Computed values

| Crystal | Space group | Method | Result | experiment |
|---|---|---|---|---|
| ferroferric oxide (Fe3O4) | I4_1md, tetragonal | r²SCAN | average volume per atom 10.5 Å³ per atom | Fe3O4 (Fd-3m): volume = 10.53 Å³/atom (10 K, diffraction) |
| antimony oxybromide (SbOBr) | Pnma, orthorhombic | r2SCAN+rVV10 | density ρ 5.12 g/cm³; signed distance to the hull of all other phases (positive above) 1 meV per atom; cohesion energy 3.50 eV atom⁻¹ | - |
| CaNiIn4 | Cmcm, orthorhombic | r2SCAN, for the best-conducting or the mean polarisation | lowest plasmon excitation energy (polarization-averaged or polarized along the best-conducting direction) 11.75 eV | - |
| Cs2KVF6 | Fm-3m | PBEsol, quasi-harmonic to first order | orientationally averaged linear TEC α at T = 300 K (GGA-PBEsol) 31.2 ppm/°C; mode-averaged Grüneisen parameter at 300 K calculated with the PBEsol functional 1.63 | - |